DFT results

Calculations on LiPd in P-6m2 with DFT-PBEsol yield a min. optical phonon freq. at Γ (imag. as negative) of 191.3 1/cm, an e-ph resistivity at 300 K (I ∥ ab) of 2.756 μΩ cm, a phonon-limited electrical resistivity ρc at 300 K of 9.647 μΩ cm, a λ of 0.144 and an electronic mean free path ℓ at 300 K of 32.19 nm. With DFT-PBEsol, we obtain for ClHPb in P4/nmm a min. optical phonon freq. at Γ (imag. as negative) of 29.37 1/cm. Calculations on CNTaTi in P4/mmm with MACE-MPA-0 (machine-learned potential) yield a min. optical phonon freq. at Γ (imag. as negative) of 142.4 1/cm. Calculations on Li2HgSn in F-43m with PET-OMAD-S (machine-learned potential) yield a min. optical phonon freq. at Γ (imag. as negative) of 106.4 1/cm. With PET-OMAD-S (machine-learned potential), we obtain for B₃N₂P in I-4m2 a min. optical phonon freq. at Γ (imag. as negative) of 358.1 1/cm, a κl,avg (300 K) of 199.4 W/mK, a phonon thermal conductivity perpendicular to the c-axis at 300 K of 228.7 W/mK and a mean κ_lat of the monoisotopic crystal at T = 300 K of 224.4 W/mK. Calculations on Cd₂IP in R3m with PET-OMat-S+D3(BJ) (machine-learned potential) yield a min. optical phonon freq. at Γ (imag. as negative) of 38.27 1/cm. With DFT-PBEsol, we obtain for C₂NRuTi₂ in P-3m1 a min. optical phonon freq. at Γ (imag. as negative) of 118.7 1/cm. Calculations on AgCuAl3 in P3m1 with DFT-PBEsol yield a min. optical phonon freq. at Γ (imag. as negative) of 94.54 1/cm, an e-ph resistivity at 300 K (I ∥ ab) of 11.20 μΩ cm, a phonon-limited electrical resistivity ρc at 300 K of 13.80 μΩ cm, a λ of 0.364 and an electronic mean free path ℓ at 300 K of 12.01 nm. Calculations on Ir₂TaTi in P4/mmm with PET-OMat-S (machine-learned potential) yield a min. optical phonon freq. at Γ (imag. as negative) of 79.83 1/cm. Calculations on Al₂RhRu in P4/mmm with DFT-PBEsol yield a min. optical phonon freq. at Γ (imag. as negative) of 152.7 1/cm, an e-ph resistivity at 300 K (I ∥ ab) of 4.356 μΩ cm, a phonon-limited electrical resistivity ρc at 300 K of 5.521 μΩ cm, a λ of 0.167 and an electronic mean free path ℓ at 300 K of 25.51 nm. Calculations on wurtzite silicon carbide with DFT-PBEsol yield a min. optical phonon freq. at Γ (imag. as negative) of 253.3 1/cm, a κl,avg (300 K) of 489.1 W/mK, a phonon thermal conductivity perpendicular to the c-axis at 300 K of 513.7 W/mK, a κL,c(300 K) of 439.9 W/mK and a mean κ_lat of the monoisotopic crystal at T = 300 K of 553.9 W/mK. In experiments on SiC (4H, P63mc), the thermal conductivity is 4.9 W/(cm K) (very high purity, lightly n-type) and the thermal conductivity is 345 W/(m K) (single crystal, along c, 300 K, semi-insulating). In experiments on SiC (6H, P63mc), the thermal conductivity is 490 W/(m K) (single crystal, in the basal plane, 300 K, high purity). With DFT-PBEsol, we obtain for CdMgS₂ in R3m a min. optical phonon freq. at Γ (imag. as negative) of 57.96 1/cm. With DFT-PBEsol, we obtain for rhombohedral aluminium carbide (-0.5% biaxial strain in the (0001) plane) a min. optical phonon freq. at Γ (imag. as negative) of 167.0 1/cm, an average high-frequency dielectric constant of 8.068 and a mean long-wavelength refractive index of 2.840. Experiment gives unstrained Al4C3 (hexagonal, R-3m) a refractive index of 2.7 (at 589 nm). With PET-OMAD-S (machine-learned potential), we obtain for CdTi₂ in I4/mmm a min. optical phonon freq. at Γ (imag. as negative) of 108.1 1/cm. Calculations on AlIrNiTi in P4mm with DFT-PBEsol yield a min. optical phonon freq. at Γ (imag. as negative) of 121.4 1/cm. Calculations on Cr2B in I4/mcm with PET-OMAD-S (machine-learned potential) yield a min. optical phonon freq. at Γ (imag. as negative) of -141.3 1/cm. Calculations on NaNbO₂ in P6₃/mmc with DFT-PBEsol yield a min. optical phonon freq. at Γ (imag. as negative) of 59.68 1/cm, a κl,avg (300 K) of 30.75 W/mK, a phonon thermal conductivity perpendicular to the c-axis at 300 K of 41.60 W/mK, a κL,c(300 K) of 9.047 W/mK and a mean κ_lat of the monoisotopic crystal at T = 300 K of 30.77 W/mK. With DFT-PBEsol, we obtain for AlAsInP in P3m1 (+2.4% biaxial strain in the (0001) plane) a min. optical phonon freq. at Γ (imag. as negative) of 60.03 1/cm, a κl,avg (300 K) of 28.61 W/mK, a phonon thermal conductivity perpendicular to the c-axis at 300 K of 30.81 W/mK, a κL,c(300 K) of 24.23 W/mK and a mean κ_lat of the monoisotopic crystal at T = 300 K of 28.69 W/mK. Calculations on AlB2-type NbB2 in P6/mmm (-2% uniaxial strain along [11-20]) with DFT-PBEsol yield a min. optical phonon freq. at Γ (imag. as negative) of 420.8 1/cm, a λ of 0.676 and an electronic mean free path ℓ at 300 K of 7.712 nm. In the lab, unstrained NbB2 (P6/mmm) shows an electron–phonon coupling constant of 0.36 (polycrystal, by McMillan's formula, McMillan formula from calorimetric Tc and Debye temperature). With Tersoff (force field), we obtain for hexagonal-diamond germanium (-0.5% uniaxial strain along [11-20]) a min. optical phonon freq. at Γ (imag. as negative) of 111.2 1/cm. With PET-MAD-S 1.6 (machine-learned potential), we obtain for Al4P3As in R3m a min. optical phonon freq. at Γ (imag. as negative) of 71.10 1/cm. Calculations on C₂HfNb in P4/mmm with DFT-r2SCAN yield a min. optical phonon freq. at Γ (imag. as negative) of 187.7 1/cm, an e-ph resistivity at 300 K (I ∥ ab) of 27.63 μΩ cm, a phonon-limited electrical resistivity ρc at 300 K of 17.46 μΩ cm, a λ of 0.747 and an electronic mean free path ℓ at 300 K of 5.014 nm. Calculations on Ni3Ti2S2 in R-3m with DFT-PBEsol yield a min. optical phonon freq. at Γ (imag. as negative) of -100.2 1/cm. With DFT-PBEsol, we obtain for hexagonal zinc sulphide (+2.25% biaxial strain in the (0001) plane, other dimensions held) a min. optical phonon freq. at Γ (imag. as negative) of 71.02 1/cm. With vdW-DF-cx, we obtain for NiAs-type CuSn (at 4 GPa) a min. optical phonon freq. at Γ (imag. as negative) of 126.8 1/cm. With DFT-PBEsol, we obtain for CuTi in P3m1 a min. optical phonon freq. at Γ (imag. as negative) of 83.79 1/cm. Calculations on lithium iodide in Fm-3m (+2% uniaxial strain along [001]) with MACE-MPA-0 (machine-learned potential) yield a min. optical phonon freq. at Γ (imag. as negative) of -36.57 1/cm. With rVV10, we obtain for 2H-tungsten diselenide a min. optical phonon freq. at Γ (imag. as negative) of 20.92 1/cm. Calculations on Al₂MoN₂V₃ in P3m1 with MACE-MPA-0 (machine-learned potential) yield a min. optical phonon freq. at Γ (imag. as negative) of 84.12 1/cm. Calculations on 3R-cuprous aluminate (+0.75% uniaxial strain along [11-20]) with DFT-PBEsol yield a min. optical phonon freq. at Γ (imag. as negative) of 152.2 1/cm, a κl,avg (300 K) of 58.78 W/mK, a phonon thermal conductivity perpendicular to the c-axis at 300 K of 53.07 W/mK, a κL,c(300 K) of 70.22 W/mK and a mean κ_lat of the monoisotopic crystal at T = 300 K of 59.59 W/mK. Experiment gives unstrained CuAlO2 (delafossite, R-3m) a thermal conductivity of 3.5 W/(m K) (298 K) and a thermal conductivity of 3.5 W/(m K) (298 K, bulk material). With MACE-MPA-0 (machine-learned potential), we obtain for BiLaO₆Sc₂ in I-42m a min. optical phonon freq. at Γ (imag. as negative) of -184.8 1/cm. With DFT-r2SCAN, we obtain for Hf₃O₈Sn in P-43m a min. optical phonon freq. at Γ (imag. as negative) of 111.9 1/cm, an average high-frequency dielectric constant of 4.730, a mean long-wavelength refractive index of 2.175 and a birefringence n∥ − n⊥ relative to the optic axis of 0.000.